Compound  Symmetry  Case  Method  Remark  Result  observed
single-layer tin selenide/scandium (0001) interface  -  -  r²SCAN+rVV10 with HSE06 band edges  the sheet didn't stay whole; this method failed a lab check: a barrier's change between two contacts, against spectra  n-type SBH 0.803 eV; p-type SBH 0.742 eV  -
FeUO4  Pca21, No. 29  -  r²SCAN+U  -  E_f -2.76 eV atom⁻¹  FeUO4 (Pbcn): formation enthalpy = -1600 kJ/mol (powder, oxide melt solution calorimetry)
La2AgSb4  P-4m2, No. 115  -  r²SCAN+rVV10  -  R at λ = 450 nm 40 %; R at λ = 550 nm 36 %; R at λ = 633 nm 40 %; R at λ = 650 nm 42 %  -
InAlBP3  Pmn21, No. 31  -  PET-OMAD-S (machine-learned potential)  -  Voigt–Reuss–Hill shear modulus 49.22 GPa; polycrystalline Young's modulus (Hill) 124.8 GPa; Poisson's ratio from the Hill-averaged bulk and shear moduli 0.267; estimated Vickers hardness (empirical correlation) 7.433 GPa; polycrystalline P-wave velocity 6.472 km s⁻¹; shear sound speed (polycrystalline) 3.647 km s⁻¹  -
VAgGa  P21/m, No. 11  -  DFT-r2SCAN  -  density of states at the Fermi energy 0.31 per eV per atom  -
V2B3  Cmcm, No. 63  (131) facet, top layer B, then B and VB  DFT-r2SCAN  -  displacement of surface boron atoms away from the middle of the slab -0.05 Å  -
Ta4Co5As5  I-4  -  DFT-r2SCAN  -  E_f -0.44 eV atom⁻¹  -
C6H12Cl4N2O2Sn  P-1, No. 2  -  r²SCAN+rVV10  -  rigidity modulus 5.6 GPa; modulus of elasticity 14.4 GPa; Poisson ratio (ν) 0.30; calculated density 2.08 g/cm^3; bulk modulus (K) 10.8 GPa; A^U 1.3  -